MgRh₂CuB [P4/mmm, No. 123] was studied in DFT (r2SCAN), where its formation enthalpy equals -0.4 eV/atom.
Mg2Pt9Au [P4/mmm] was studied in r2SCAN+SOC, where its formation enthalpy equals -0.4 eV/atom.
Within DFT (r2SCAN), TiNi₂ [I4/mmm, No. 139] is found to have a formation enthalpy of -0.4 eV/atom.
ZrTaV₆ [Amm2, No. 38] was studied in hybrid DFT (HSE06), where its formation enthalpy equals 0.1 eV/atom.
Within DFT (r2SCAN), Re₅B₆ [Cmmm, No. 65] is found to have a formation enthalpy of 0.0 eV/atom.
Within DFT (r2SCAN), BaZr₂O₅ [Cmcm, No. 63] is found to have a formation enthalpy of -3.6 eV/atom.
Within r2SCAN+rVV10, LaLuS₃ [Pnma, No. 62] is found to have a formation enthalpy of -2.5 eV/atom.
Within r2SCAN+U, Sr₂MnTiO₆ [Pm-3m, No. 221] is found to have a formation enthalpy of -3.0 eV/atom.
Within RPA@r2SCAN, B1-MoN [Fm-3m, No. 225] is found to have a formation enthalpy of 0.0 eV/atom. Measurements on MoN (phase not stated) find a formation enthalpy of -17 kcal/mol.
ordered TaMo₁.₅W₁.₅ [Pmmm, No. 47] (superlattice with 1/1 periodicity) was studied in PET-OMAD-S (machine-learned potential), where its formation enthalpy equals -0.1 eV/atom.
Within PET-OMat-S (machine-learned potential), Ti₆AgGa [P-6m2, No. 187] is found to have a formation enthalpy of -0.1 eV/atom.
Ca2Mg [Cmcm] was studied in DFT (r2SCAN), where its formation enthalpy equals 0.0 eV/atom.
ZnB₁₂O₁₄(OH)₁₀ [P2₁/c, No. 14] was studied in DFT-LDA (remark: it relaxed far from the starting structure), where its formation enthalpy equals -2.2 eV/atom.
Within TM, CaB₂SiO₆ [R-3, No. 148] is found to have a formation enthalpy of -2.8 eV/atom.
Within DFT (r2SCAN), Co₂IrPd [P4/mmm, No. 123] is found to have a formation enthalpy of 0.1 eV/atom.
CoAu₃ [Pm-3m, No. 221] was studied in DFT (PBEsol) (remark: not the ground state), where its formation enthalpy equals 0.3 eV/atom.
Mg₄As₂N [I4/mmm, No. 139] was studied in TM, where its formation enthalpy equals -0.6 eV/atom.
Within DFT (r2SCAN), LiZnGe [P-6m2, No. 187] is found to have a formation enthalpy of -0.3 eV/atom.
Within r2SCAN+U, Ca3Cu2Ni(PO4)4 [P21] is found to have a formation enthalpy of -2.6 eV/atom.
Within hybrid DFT (HSE06), Sr14Nb6O29 [P1] is found to have a formation enthalpy of -3.0 eV/atom.
Within r2SCANh, CaFe₄Sb₁₂ skutterudite is found to have a formation enthalpy of 0.0 eV/atom.
Ce₄Si₂O₇Se₃ [I4₁/amd, No. 141] was studied in DFT (r2SCAN), where its formation enthalpy equals -3.1 eV/atom.
AuBe5-type ZrNi₅ was studied in DFT (PBEsol), where its formation enthalpy equals -0.3 eV/atom. When ZrNi5 (F-43m) is measured, the formation enthalpy is -209.9 kJ/mol, or -0.3625 eV/atom (powder, calorimetry).
Within r2SCAN+SOC, GaGeSb [P-3m1] is found to have a formation enthalpy of -0.1 eV/atom.